First-principles data

Calculations on electron carriers in triclinic C8H8O4Zn [P-1] with HSE06 + SOC yield an absolute Seebeck coefficient S(T = 600 K) at doping level N = 1e+18 cm⁻³ of -620 uV/K, an absolute Seebeck coefficient S(T = 600 K) at doping level N = 1e+19 cm⁻³ of -422 uV/K, an absolute Seebeck coefficient S(T = 600 K) at doping level N = 1e+20 cm⁻³ of -225 uV/K and an absolute Seebeck coefficient S(T = 600 K) at doping level N = 1e+21 cm⁻³ of -43 uV/K.
Calculations on CdZnS2 [Pna21] with HSE06+D3 yield a calculated direct gap E_g^dir of 2.79 eV, a calculated density of 4.63 g/cc and a decomposition energy ΔE_d (compound minus competing phases) of 4 meV per atom.
With r²SCAN+rVV10, we obtain for Pmn21 Cu2MgSiS4(010) on P21/c TaON(111) a work of separation (WoS) of 0.804 J/m2, a d_min (film–substrate) of 1.96 Å and an interface dipole barrier of 0.0721 eV.
With r²SCAN+D4, we obtain for tetragonal Cs2SeI4 [I4/mmm] (biaxially strained by +1.5% in the (001) plane) (remark: without LO-TO splitting) a maximum zone-center phonon frequency (no LO-TO splitting) of 136 cm⁻¹.
Calculations on LiZn2InS4 [I-42m] with r2SCAN yield a number of electrons in occupied 3d states per Zn atom of 10, a zinc 3d band centre (filled states only, valence band top at zero) of -5.85 eV, a number of electrons in occupied 5s states per In atom of 0.9, an indium 5s band centre (filled states only, valence band top at zero) of -6.23 eV, a number of electrons in occupied 5p states per In atom of 1.6 and a number of electrons in occupied 3p states per S atom of 5.1.
With r2SCAN, we obtain for monoclinic YGa3N4 [Cm] a calculated density of 5.66 g/cc, a decomposition energy ΔE_d (compound minus competing phases) of 220 meV per atom and a cohesive energy of the solid of 4.73 eV per atom.
Calculations on electron carriers in triclinic Na2Mg(SO3)2·2H2O [P-1] with HSE06 + SOC yield an absolute Seebeck coefficient S(T = 900 K) at doping level N = 1e+18 cm⁻³ of -691 uV/K, an absolute Seebeck coefficient S(T = 900 K) at doping level N = 1e+19 cm⁻³ of -493 uV/K, an absolute Seebeck coefficient S(T = 900 K) at doping level N = 1e+20 cm⁻³ of -299 uV/K and an absolute Seebeck coefficient S(T = 900 K) at doping level N = 1e+21 cm⁻³ of -128 uV/K.
Calculations on hexagonal Ba3GaN3 [P6_3/m] with HSE06 yield a calculated direct gap E_g^dir of 1.28 eV.
Calculations on tetragonal PaUAs4 [P4mm] with r2SCAN yield a magnetization M of 0.0 μB/atom.
With r²SCAN+U, we obtain for triclinic Hg3MoSe2F6 [P-1] (remark: Some of its fitted couplings may be false, so none of these values can be relied on) a Curie–Weiss θ of 0.34 K.
Calculations on Ca2PdAu [P4/mmm] with r2SCAN yield a Ca 3d partial density of states at the Fermi level per eV per Ca atom of 0.42, a Pd 4d partial density of states at the Fermi level per eV per Pd atom of 0.074 and an Au 5d partial density of states at the Fermi level per eV per Au atom of 0.037.
Calculations on tetragonal Nb5RhIr4 [P4/mmm] with r2SCAN yield an interband ε_2 at 0.5 eV of 45, an interband ε_2 at 0.75 eV of 27, an interband ε_2 at 1 eV of 17, an interband ε_2 at 1.25 eV of 9.3, an interband ε_2 at 1.5 eV of 9.5 and an interband ε_2 at 2 eV of 27.
Calculations on monoclinic Li4H2O2BrCl [Pm] with PBEsol+D3(BJ) yield an atomic volume of 11 Å^3/atom.
With r2SCAN, we obtain for cubic Ra2LuPoO6 [Fm-3m] a reflectivity (450 nm) of 9 %, a reflectivity (550 nm) of 14 %, a reflectivity (633 nm) of 17 % and a reflectivity (650 nm) of 17 %.
With r²SCAN+rVV10, we obtain for orthorhombic CsCuPuS3 [Cmcm] a compression modulus of 38 GPa.
Calculations on Zn2SnO4(100) [spinel (110)] with a HfRu(110) overlayer with r²SCAN+rVV10 with HSE06 band edges (remark: this method failed a lab check: a barrier's change between two metals on one substrate) yield an n-type barrier height of -0.52 eV and a p-type barrier height of 3.34 eV.
With r²SCAN + SOC, we obtain for holes in orthorhombic ZnTe [Cmcm] (remark: The undoped crystal's own electrons and holes change the coefficient by 10 μV/K or more up to 10²¹ per cm³ at 300 K, up to 10²¹ at 600 K and up to 10²¹ at 900 K, and the second set's often at heavier doping and lower temperature too. Those values hang on the overlap, and on giving electrons and holes the same relaxation time. r2SCAN can close a real gap) an absolute Seebeck coefficient S(T = 300 K) at doping level N = 1e+18 cm⁻³ of 9 uV/K, an absolute Seebeck coefficient S(T = 300 K) at doping level N = 1e+19 cm⁻³ of 9 uV/K, an absolute Seebeck coefficient S(T = 300 K) at doping level N = 1e+20 cm⁻³ of 8 uV/K and an absolute Seebeck coefficient S(T = 300 K) at doping level N = 1e+21 cm⁻³ of 7 uV/K.
Calculations on the MgSiAs2(001)/t-HfO2(001) heterointerface with r²SCAN+rVV10 with HSE06 band edges yield a VBM of MgSiAs2 relative to HfO2 of 4.02 eV and a CBM of MgSiAs2 relative to HfO2 of -0.528 eV.
Calculations on a missing boron atom (VB) in rhombohedral B6P [R-3m] (Wyckoff position 18h (0.1, 0.9, 0.38), at the chemical potential limit most favourable to the defect) with r²SCAN with HSE06 band edges yield a formation energy (charge +2, Fermi level at VBM) of 3.59 eV, a formation energy (charge +1, Fermi level at VBM) of 3.63 eV, a formation energy (charge 0, Fermi level at VBM) of 4.74 eV, a formation energy (charge -1, Fermi level at VBM) of 6.64 eV and a formation energy (charge -2, Fermi level at VBM) of 9.66 eV.
Calculations on monoclinic Co2Ag2Ir3 [Cm] ((001) biaxial strain, ε_∥ = +1.6%, ε_⊥ = 0) with r2SCAN yield an electronic density of states near the Fermi level (within about 0.2 eV) of 0.761 states/eV per atom, a spin polarisation of the electronic states near the Fermi level of -33.97 % and a maximum spin magnetic moment on a single atom of 2.170 μB.
Calculations on substitutional silicon on the carbon site (SiC) in rhombohedral Ni3C [R-3c] (on 1 of 8 sublattice sites) with PBEsol yield an electronic density of states near the Fermi level (within about 0.4 eV) of 0.611 states/eV per atom.
With r2SCAN, we obtain for cubic Cu2IrGa [F-43m] a ΔH_f of -0.2 eV per atom.
Calculations on tetragonal La8Ir5Ag [I-4] with r2SCAN yield a number of electrons in occupied 4d states per Ag atom of 9.7 and an Ag 4d-band center vs. E_F (occupied states) of -5.60 eV.
Calculations on a neutral missing niobium atom (VNb) (site 1 of 3) in tetragonal Ta2Nb5 [I4/mmm] (Nb-rich limit, 35-atom supercell) with PBEsol yield a ΔE_f of 3.0 eV.
With r2SCAN, we obtain for Y4Pd3Au [Pmm2] a small-sphere absorption in water over the 400–700 nm range of 25 μm²/μm³ and a small-sphere absorption in water over the 700–1350 nm range of 6.9 μm²/μm³.
Calculations on rhombohedral CuHf4N3 [R-3m] with r2SCAN yield an interband ε_2 at 0.5 eV of 89, an interband ε_2 at 0.75 eV of 76, an interband ε_2 at 1 eV of 65, an interband ε_2 at 1.25 eV of 39, an interband ε_2 at 1.5 eV of 25 and an interband ε_2 at 2 eV of 16.
With r2SCAN, we obtain for Cd2GeSiP4 [I-4] (remark: signs depend on the cell's orientation) a piezoelectric coefficient d14 of 3.0 pC/N, a piezoelectric coefficient d15 of 0.5 pC/N, a piezoelectric coefficient d31 of -0.1 pC/N and a piezoelectric coefficient d36 of -0.6 pC/N.
With r²SCAN+U, we obtain for orthorhombic Bi2Mg8O11 [Aem2] a magnetization M of 0.0 μB/atom.
With HSE06, we obtain for O on F's site next to interstitial F in CaF2 [Fm-3m] (remark: O_F–F_i(+2) has rearranged away from the named sites; O_F–F_i(+1) has rearranged away from the named sites) a (+/2+) CTL above the VBM of 0.62 eV and a (+/2+) CTL below the CBM of 8.83 eV.
Calculations on orthorhombic Ca8Mg2In [Imm2] with r2SCAN yield an average volume of calcium atoms by Bader partitioning of 21.2 Å³, an average volume of magnesium atoms by Bader partitioning of 77.9 Å³ and an average volume of indium atoms by Bader partitioning of 71.8 Å³.
In experiments on MnPS3 (C2/m), the ordered moment is 4.43 μB (for Mn, by neutron diffraction). Calculations on MnPS3 [P-31m] with r²SCAN+rVV10 yield a maximum spin moment within an atomic sphere of 4.33 μB.
With r2SCAN, we obtain for monoclinic Li5Mg2Ag5 [C2/m] a plasma frequency ω_p of 5.94 eV, a r.m.s. Fermi speed of 8.73 ×10⁵ m/s, a ρ·λ of 13.2 ×10⁻¹⁶ Ω m², a ħω_p,min of 5.68 eV, a ħω_p (max) of 6.21 eV and a product of resistivity and electron mean free path along the most favourable axis of 11.8 ×10⁻¹⁶ Ω m².